First-principles data

[hybrid DFT (HSE06)] MnRhP (space group Pnma), (001) surface, 3.5 Å film: density of states within about 0.2 eV of the Fermi level = 0.249 states/eV per atom, spin polarisation near the Fermi level = -20.00 %, largest spin moment on one atom = 4.261 μB
[rMS-RPBEl] hexagonal PtRu (space group No. 187), (11-20) slab, film thickness 5.5 Å: density of states within about 0.2 eV of the Fermi level = 1.520 states/eV per atom
[MN12-L] SrAlB2O6 (space group R-3), at 4 GPa: density of states within about 0.2 eV of the Fermi level = 0.767 states/eV per atom
[r2SCAN+D3(BJ)] trigonal Sn6In2CuAu3 (space group No. 164), (10-10) slab, film thickness 3.8 Å: density of states within about 0.2 eV of the Fermi level = 0.576 states/eV per atom
[DFT (PBEsol)] TiPdAu2 (space group Pmmn), (100) surface, 7.0 Å film: density of states within about 0.2 eV of the Fermi level = 0.834 states/eV per atom
[DFT (LDA)] CaCu4As2 (space group R-3m), +2.4% shear strain between [11-20] and [1-100]: density of states within about 0.2 eV of the Fermi level = 0.200 states/eV per atom
[vdW-DF-cx] WCoCu (space group I4mm), on the lattice of WRuCu: density of states within about 0.2 eV of the Fermi level = 0.766 states/eV per atom, mean Fermi velocity = 1.521 10⁵ m/s
[LAK] hexagonal Zr2As (space group No. 189): density of states within about 0.2 eV of the Fermi level = 0.795 states/eV per atom
[DFT (PBEsol)] Ni3Ga (space group I4/mmm): density of states within about 0.2 eV of the Fermi level = 1.264 states/eV per atom, mean Fermi velocity = 1.912 10⁵ m/s, shear modulus (Hill average) = 75.66 GPa, Young's modulus (Hill average) = 202.3 GPa, elastic constant C11 = 281.1 GPa, elastic constant C12 = 149.3 GPa
[WC] orthorhombic PtFe2 (space group No. 65): density of states within about 0.2 eV of the Fermi level = 0.966 states/eV per atom, spin polarisation near the Fermi level = -55.86 %, largest spin moment on one atom = 2.737 μB
[DFT (r2SCAN)] CaF2-type NiSi2, (001) biaxial strain, ε_∥ = +2%, ε_⊥ = 0: density of states within about 0.2 eV of the Fermi level = 0.279 states/eV per atom, mean Fermi velocity = 6.827 10⁵ m/s, Drude plasma energy (mean over directions) = 5.489 eV, Drude plasma energy (in the basal plane) = 5.529 eV, Drude plasma energy (along c) = 5.409 eV, resistivity times mean free path, ρλ (mean over directions) = 13.56 10⁻¹⁶ Ω m² [lab value: unstrained NiSi2 (Fm-3m): plasma energy = 4.6 eV (Drude fit to optical constants); unstrained NiSi2 (Fm-3m): plasma energy = 4.6 eV]
[v2-sregTM] tetragonal Ir4FeMg2Ge3 (space group No. 115): density of states within about 0.2 eV of the Fermi level = 0.435 states/eV per atom, spin polarisation near the Fermi level = -6.44 %, largest spin moment on one atom = 2.831 μB